alpha-MoSi2 (I4/mmm): calculated and measured properties

Lattice thermal conductivity at 300 K: measured: 0.53 W/(cm K), or 53 W/(m K) (thermal conductivity, tetragonal C11); 60 W/(m K) (thermal conductivity, ceramic, 298 K, dense, fine-grained, typical value) | calculated: r²SCAN 40 W/(m K)
C44: measured: 204.2 GPa | calculated: r²SCAN 213 GPa; LAK 207 GPa; MS2 205 GPa; AM05 213 GPa; GGA-PBEsol 206 GPa; LDA 209 GPa; HSEsol 230 GPa; r2SCAN+D3 222 GPa; RPBE 190 GPa; PBE0 226 GPa; B3LYP 190 GPa; HSE 222 GPa; revTPSS 212 GPa; GGA-PBE 194 GPa
C11: measured: 410 GPa (C11b, single crystal, 0 K values); 417 GPa | calculated: GGA-PBEsol 416 GPa; RPBE 383 GPa; vdW-DF-cx 406 GPa; GGA-PBE 394 GPa; AM05 423 GPa; r2SCAN+rVV10 426 GPa; HSE 444 GPa; LDA 428 GPa; vdW-DF3-opt2 398 GPa; PBE0 455 GPa; r²SCAN 420 GPa; r2SCAN+D4 429 GPa; vdW-DF2 330 GPa; revPBE 386 GPa
Poisson's ratio: measured: 0.17 (ceramic); 0.165 (tetragonal, about 95% dense, 5.991 g/cc); 0.15 (single crystal, ultrasonic pulse echo at room temperature); 0.167 (tetragonal, about 96% dense, 6.041 g/cc) | calculated: CHGNet 0.3.0 (machine-learned potential) 0.412; vdW-DF3-opt2 0.161; BLYP 0.156; LDA 0.167; HSE 0.157; r²SCAN 0.156; B3LYP 0.155; WC 0.159; rev-vdW-DF2 0.16; optB86b-vdW 0.161; GGA-PBEsol 0.165; GGA-PBE 0.161; PBE0 0.155; BEEF-vdW 0.159
C33: measured: 514.5 GPa; 514 GPa (C11b, single crystal, 0 K values) | calculated: r2SCAN0 589 GPa; rev-vdW-DF2 493 GPa; LDA 538 GPa; SCAN 531 GPa; MS2 530 GPa; HSE06+D3 618 GPa; HSEsol 576 GPa; GGA-PBE 494 GPa; r²SCAN 541 GPa; GGA-PBEsol 525 GPa; r2SCAN+D4 555 GPa; B3LYP 480 GPa; PBE0 563 GPa; HSE 556 GPa
Lattice constant c: measured: 7.86 Å (C11b); 7.848 Å (tetragonal); 7.89 Å (CaC2 type) | calculated: GGA-PBE 7.874 Å; r²SCAN 7.819 Å; r2SCAN+rVV10 7.81 Å; vdW-DF3-opt2 7.86 Å; PBE+D3 7.795 Å; OFR2 7.81 Å; HSE 7.8 Å; HSEsol 7.768 Å; r2SCAN0 7.77 Å; PBE0 7.797 Å; BEEF-vdW 7.868 Å; GGA-PBEsol 7.824 Å; LDA 7.777 Å; B3LYP 7.87 Å
C66: measured: 193.6 GPa | calculated: GGA-PBE 189 GPa; B3LYP 177 GPa; AM05 209 GPa; SCAN 191 GPa; PBE0 213 GPa; r²SCAN 204 GPa; HSE 211 GPa; BEEF-vdW 194 GPa; vdW-DF-cx 198 GPa; LDA 205 GPa; revPBE 185 GPa; GGA-PBEsol 202 GPa; revTPSS 210 GPa; r2SCAN+D3 215 GPa
Heat capacity at 300 K: measured: 66.93 J/(mol K) (heat capacity, polycrystal, 295 K); 63.9 J/(mol K) (heat capacity, 298 K) | calculated: r²SCAN 64.2 J/(K mol MoSi2)
Highest zone-center phonon (calculated without LO-TO splitting): measured: 440 cm⁻¹ (Raman scattering) | calculated: LDA 443.4 cm⁻¹; GGA-PBE 423.7 cm⁻¹; optB88-vdW 413.3 cm⁻¹; r²SCAN 441 cm⁻¹; MACE-MPA-0 (machine-learned potential) 386.8 cm⁻¹; PET-MAD-S 1.6 (machine-learned potential) 423.5 cm⁻¹; GGA-PBEsol 437 cm⁻¹; SevenNet-0 (machine-learned potential) 339.8 cm⁻¹; PET-OMat-S (machine-learned potential) 422.7 cm⁻¹; PET-OMAD-S (machine-learned potential) 411.5 cm⁻¹
Shear modulus: measured: 191 GPa; 166.5 GPa (tetragonal, sample density 6.041 g/cm3, about 97% dense); 162.9 GPa (tetragonal, 298 K, about 95% dense, 5.966 g/cc) | calculated: HSE06+D3 226 GPa; r²SCAN 196 GPa; HSEsol 211 GPa; LDA 194 GPa; r2SCAN+D4 201 GPa; r2SCAN0 218 GPa; rev-vdW-DF2 181 GPa; CHGNet 0.3.0 (machine-learned potential) 40.77 GPa; GGA-PBE 180 GPa; AM05 195 GPa; OFR2 190 GPa; HSE 205 GPa; BEEF-vdW 183 GPa; PBE0 209 GPa